{"formula": "CdS2Zn", "sg": "No. 156", "xc": "PET-OMAD-S (machine-learned potential)", "polycrystalline shear modulus in the Voigt-Reuss-Hill approximation [GPa]": 23.24, "Hill Young's modulus E_H [GPa]": 62.39, "C11 [GPa]": 94.45, "C12 [GPa]": 50.75, "C13 [GPa]": 45.68, "C33 [GPa]": 122.7}
{"formula": "antifluorite rubidium selenide", "sg": "No. 225", "xc": "DFT-PBEsol", "polycrystalline shear modulus in the Voigt-Reuss-Hill approximation [GPa]": 7.03, "Hill Young's modulus E_H [GPa]": 18.31, "C11 [GPa]": 26.74, "C12 [GPa]": 9.80, "C44 [GPa]": 6.20}
{"formula": "antifluorite lithium sulphide", "xc": "DFT-PBE", "polycrystalline shear modulus in the Voigt-Reuss-Hill approximation [GPa]": 33.08, "Hill Young's modulus E_H [GPa]": 78.07, "C11 [GPa]": 84.21, "C12 [GPa]": 18.89, "C44 [GPa]": 33.36, "Poisson's ratio (Voigt–Reuss–Hill average)": 0.180}
{"formula": "LaBr3 (lanthanum(III) bromide)", "sg": "No. 176", "case": "in the unit cell of LaCl3", "xc": "RPBE", "polycrystalline shear modulus in the Voigt-Reuss-Hill approximation [GPa]": 19.07, "Hill Young's modulus E_H [GPa]": 50.96, "C11 [GPa]": 65.08, "C12 [GPa]": 35.92, "C13 [GPa]": 49.65}
{"formula": "α-tantalum metal", "xc": "PET-OMAD-S (machine-learned potential)", "polycrystalline shear modulus in the Voigt-Reuss-Hill approximation [GPa]": 25.75, "Hill Young's modulus E_H [GPa]": 73.69, "C11 [GPa]": 205.3, "C12 [GPa]": 163.4, "C44 [GPa]": 29.54, "highest Γ-point phonon frequency of the simulation cell [cm^-1]": 167.2, "experiment": "shear modulus 69.2 GPa (bcc, polycrystal, 298 K), Young's modulus 186.33 GPa (0.08 mm wire), C11 264 GPa (bcc, single crystal), C12 161.1 GPa (bcc, single crystal, 300 K), C44 82 GPa (bcc, 300 K, adiabatic)"}
{"formula": "macedonite (lead titanium oxide)", "case": "biaxial ε_∥ = +1.6%, (001) plane", "xc": "DFT-PBEsol", "polycrystalline shear modulus in the Voigt-Reuss-Hill approximation [GPa]": 47.65, "Hill Young's modulus E_H [GPa]": 122.3, "C11 [GPa]": 239.1, "C12 [GPa]": 96.71, "C13 [GPa]": 70.99, "experiment": "unstrained PbTiO3 (P4mm): Young's modulus 81 GPa (298 K), C11 235 GPa (single crystal, Brillouin scattering), C12 101 GPa (single crystal, Brillouin scattering); unstrained PbTiO3 (tetragonal, P4mm): C13 70 GPa"}
{"formula": "TiSiO4 (titanium orthosilicate)", "sg": "No. 119", "xc": "DFT-PBEsol", "polycrystalline shear modulus in the Voigt-Reuss-Hill approximation [GPa]": 93.99, "Hill Young's modulus E_H [GPa]": 246.6, "C11 [GPa]": 393.0, "C12 [GPa]": 126.9, "C13 [GPa]": 154.7}
{"formula": "SSeZn2", "sg": "No. 156", "case": "biaxial ε_∥ = -1.5%, (0001) plane", "xc": "DFT-PBEsol", "polycrystalline shear modulus in the Voigt-Reuss-Hill approximation [GPa]": 30.74, "Hill Young's modulus E_H [GPa]": 81.52, "C11 [GPa]": 122.1, "C12 [GPa]": 61.37, "C13 [GPa]": 47.16}
{"formula": "RuPtAgTi", "sg": "F-43m", "xc": "PET-OMAD-S (machine-learned potential)", "polycrystalline shear modulus in the Voigt-Reuss-Hill approximation [GPa]": 26.63, "Hill Young's modulus E_H [GPa]": 76.54, "C11 [GPa]": 206.5, "C12 [GPa]": 202.1, "C44 [GPa]": 78.60, "Poisson's ratio (Voigt–Reuss–Hill average)": 0.437}
{"formula": "InPS4", "sg": "No. 82", "xc": "DFT-PBEsol", "polycrystalline shear modulus in the Voigt-Reuss-Hill approximation [GPa]": 12.65, "Hill Young's modulus E_H [GPa]": 31.61, "C11 [GPa]": 36.64, "C12 [GPa]": 4.86, "C13 [GPa]": 19.35, "experiment": "C11 43.8 GPa (Brillouin scattering), C12 9.02 GPa (Brillouin scattering), C13 26.6 GPa (Brillouin scattering)"}
{"formula": "As3Ga2In", "sg": "No. 156", "xc": "DFT (LDA)", "remark": "doubtful", "polycrystalline shear modulus in the Voigt-Reuss-Hill approximation [GPa]": 35.36, "Hill Young's modulus E_H [GPa]": 90.22, "C11 [GPa]": 116.7, "C12 [GPa]": 45.95, "C13 [GPa]": 35.41, "C33 [GPa]": 136.6}
{"formula": "GeHf4S4Si3", "sg": "No. 121", "xc": "PET-OMAD-S (machine-learned potential)", "polycrystalline shear modulus in the Voigt-Reuss-Hill approximation [GPa]": 84.55, "Hill Young's modulus E_H [GPa]": 210.6, "highest Γ-point phonon frequency of the simulation cell [cm^-1]": 382.0, "ΔE_mix vs. P4/nmm HfSiS and P4/nmm HfGeS [meV per atom]": 3.279, "Poisson's ratio (Voigt–Reuss–Hill average)": 0.245, "polycrystalline P-wave velocity [km s⁻¹]": 5.447}
{"formula": "B2 cesium bromide", "xc": "DFT-PBEsol", "polycrystalline shear modulus in the Voigt-Reuss-Hill approximation [GPa]": 9.50, "Hill Young's modulus E_H [GPa]": 23.76, "C11 [GPa]": 31.23, "C12 [GPa]": 8.17, "C44 [GPa]": 8.35, "experiment": "shear modulus 8.8 GPa (cubic, polycrystal, 293 K), Young's modulus 22.4 GPa (polycrystal, 293 K, Hill average computed from single-crystal elastic constants), C11 30.77 GPa (CsCl type, single crystal, 286 K, adiabatic), C12 8.4 GPa (CsCl type, single crystal, 298 K), C44 7.5 GPa (single crystal, 293 K, ultrasonic)"}
{"formula": "rocksalt lead(II) selenide", "xc": "DFT (LDA)", "polycrystalline shear modulus in the Voigt-Reuss-Hill approximation [GPa]": 32.67, "Hill Young's modulus E_H [GPa]": 82.71, "C11 [GPa]": 152.9, "C12 [GPa]": 11.82, "C44 [GPa]": 18.38, "Poisson's ratio (Voigt–Reuss–Hill average)": 0.266, "experiment": "shear modulus 25.3 GPa (300 K, ultrasonic pulse-echo), Young's modulus 66.9 GPa (clausthalite), C11 123.7 GPa (rock salt, 298 K), C12 19 GPa (300 K), C44 15.91 GPa (298 K), Poisson's ratio 0.27 (polycrystal, PECS sintered)"}
{"formula": "B2AsN", "sg": "P-4m2", "xc": "PET-OMAD-S (machine-learned potential)", "polycrystalline shear modulus in the Voigt-Reuss-Hill approximation [GPa]": 136.3, "Hill Young's modulus E_H [GPa]": 331.9, "highest Γ-point phonon frequency of the simulation cell [cm^-1]": 947.2, "ΔE_mix vs. F-43m BN and F-43m BAs [meV per atom]": 710.2, "Poisson's ratio (Voigt–Reuss–Hill average)": 0.217, "polycrystalline P-wave velocity [km s⁻¹]": 8.839}
{"formula": "AlB2-type yttrium diboride", "xc": "PET-OMAD-S (machine-learned potential)", "polycrystalline shear modulus in the Voigt-Reuss-Hill approximation [GPa]": 139.6, "Hill Young's modulus E_H [GPa]": 321.5, "C11 [GPa]": 329.1, "C12 [GPa]": 50.48, "C13 [GPa]": 78.29, "C33 [GPa]": 312.6}